GGA-PBE run on YAg2B2C (I4/mmm) (remark: doubtful: it includes the strain energy of another functional's geometry) finished: E_form = -0.07 eV per atom
r²SCAN run on Cs2Fe2O3Se (Pma2) finished: E_form = -1.57 eV per atom
r2SCAN+rVV10 run on cesium hafnium fluoride (Cs2HfF6) (P-3m1) finished: D_calc = 5.48 g cm⁻³, energy above the convex hull of competing phases = -40 meV atom⁻¹, atomisation energy per atom = 5.27 eV per atom
GGA-PBEsol run on CsCl-type MgPd, (001) plane strained biaxially by +2% finished: ρ_0λ along c = 15.46 10⁻¹⁶ Ω m², mean biaxial stress (tension positive) = 0.147 GPa
PET-OMAD-S (machine-learned potential) run on indium nitride (InN) (F-43m) finished: bulk modulus B_0 = 131 GPa [lab value: InN (wurtzite, P63mc): bulk modulus 144 GPa (X-ray diffraction)]
GGA-PBE run on CsCl-type OsAl finished: cell volume per atom = 13.8 Å³/atom
EAM (force field) run on L10 TiAl, (001) plane strained biaxially by -1.5% finished: lowest zone-center optical phonon frequency (negative if imaginary) = 271.6 cm⁻¹
r2SCAN+rVV10 run on UB2O6 (Cm) finished: cell volume per atom = 12.9 Å³/atom [lab value: UB2O6 (C2): volume 12.88 Å³/atom (296 K, diffraction)]
r²SCAN run on Mg3Fe2H14 (Pm) finished: E_form = -0.14 eV per atom
anisotropic Eliashberg theory in PBEsol run on scandium aluminum oxide (Sc3AlO) (Pm-3m) finished: anisotropic Eliashberg T_c = 0.2 K
HSE06 run on Al3PS3 (R-3m) finished: calculated smallest direct band-gap energy E_g,dir = 2.26 eV
HSE06 run on HgSO4 (Pmn21) finished: low-frequency dielectric constant = 14.0